CsLiPuBr6 in No. 163 by r2SCAN+rVV10 => hole effective mass in the ab plane 2.6 m₀
CaRh2Ga in No. 194 by r2SCAN => Rh 4d orbital occupancy per atom 8.5, band center ε_4d − EF of occupied Rh states -2.10 eV, Ga 4s orbital occupancy per atom 1.2, band center ε_4s − EF of occupied Ga states -6.85 eV, Ga 4p orbital occupancy per atom 2.2, band center ε_4p − EF of occupied Ga states -3.17 eV
AgZnScSe3 in No. 8, lattice fixed to that of AgZnGaSe3 by MACE-MPA-0 (machine-learned potential) => lowest zone-centre optic mode frequency (negative when imaginary) 26.17 cm-1
C7H11CuI2N2 in No. 12 by r2SCAN+rVV10 => hole effective mass along b 18 m₀
FeO in No. 15 by r2SCAN+U => maximum local magnetic moment 3.39 Bohr magnetons, saturation magnetization 0.00 T, energy gain of the FM state over the most stable alternative spin configuration -52 meV per magnetic atom; vs experiment: FeO (Fm-3m): ordered moment = 4.03 μB (for Fe, for the composition Fe₀.₉₉O, at 8 K, by neutron diffraction, on a powder)
BaScMgBi2 in No. 119 by r2SCAN+rVV10 => volume 32.0 Å^3/atom
BaAl4GeSi2 in No. 123 by HSE06 => density of electronic states g(E) within roughly 0.2 eV on either side of the Fermi level 0.388 states/eV per atom
Dy2CuAu in No. 225 by PBEsol => volume 21.4 Å^3/atom
LaCoSi in P4/nmm by r2SCAN+rVV10 => 1D u_rms(La) at 298 K 0.080 Å, 1D u_rms(Co) at 298 K 0.078 Å, 1D u_rms(Si) at 298 K 0.082 Å
Ba3Zn2Ga in C2/c by PBEsol => bulk modulus B 25 GPa
Sr2PtAgZn6 in No. 12 by r2SCAN => imaginary dielectric function ε2 (interband only) at 0.5 eV 100, imaginary dielectric function ε2 (interband only) at 0.75 eV 57, imaginary dielectric function ε2 (interband only) at 1 eV 43, imaginary dielectric function ε2 (interband only) at 1.25 eV 32, imaginary dielectric function ε2 (interband only) at 1.5 eV 19, imaginary dielectric function ε2 (interband only) at 2 eV 13
Ge2Te3 in C2, no spin by r2SCAN+rVV10 => crystal density 5.19 g/cm³, energy of cohesion 3.15 eV/atom
Cs5V2Cl12 in No. 2 by r2SCAN+U+rVV10 => density of states at the Fermi level 0.33 per eV per atom
beta-Zn3(PO4)2 by r2SCAN => single-crystal elastic constant C44 53.2 GPa, single-crystal elastic constant C55 31.4 GPa, single-crystal elastic constant C66 35.7 GPa, single-crystal elastic constant C15 13.6 GPa, single-crystal elastic constant C25 -4.3 GPa, single-crystal elastic constant C35 -9.3 GPa
TiAg2Ga in P63/mmc by r2SCAN+SOC => volume 17.2 Å^3/atom
Fe3Pt in No. 223 by r2SCAN => electronic density of states N(EF) with SO coupling 0.48 per eV per atom, cohesive energy Ec including the spin-orbit interaction 4.95 eV/atom
Rb2Li2PbO4 in No. 12 by r2SCAN shifted to the HSE06 gap => threshold energy for direct absorption of 1 per micrometer 3.27 eV, calculated absorption onset relative to the band gap 0.28 eV, threshold energy for direct absorption of 10 per micrometer 3.72 eV, direct absorption coefficient at 589 nm 0.00 per μm, ideal solar conversion efficiency of a 0.5 micron thick PV cell without phonon-assisted absorption 2.3 %
YPSe2S2 in P-1, at 600 K by r2SCAN+rVV10 => third- to second-order force ratio F3/F2 in percent at classical thermal displacements 24, percentage contribution of four-phonon processes to the scattering of heat-carrying phonons 13, tunnelling contribution as a percentage of thermal conductivity 14
Mg2RhIn3 in No. 51 by r2SCAN => density of states at the Fermi level 0.31 per eV per atom
CaPtF6 in No. 148 by r2SCAN => energy separation ΔE to the next valence band 0.00 eV
CaMgSc4S8 in No. 160 by r2SCAN => single-crystal elastic constant C11 103 GPa, single-crystal elastic constant C12 59.4 GPa, single-crystal elastic constant C13 52.8 GPa, single-crystal elastic constant C33 99.6 GPa, single-crystal elastic constant C44 13.0 GPa, single-crystal elastic constant C14 7.4 GPa
Tl2PbUSe4 in P2/m by r2SCAN+rVV10 => E_above_hull 0.0 meV per atom, energy of cohesion 4.02 eV/atom, crystal density 8.06 g/cm³
RbBrF in No. 139, lattice fixed to that of RbClF by M06-2X => calculated direct band gap 6.729 eV
Mg2Zn2Al in No. 127 by r2SCAN => density of states at the Fermi level 0.34 per eV per atom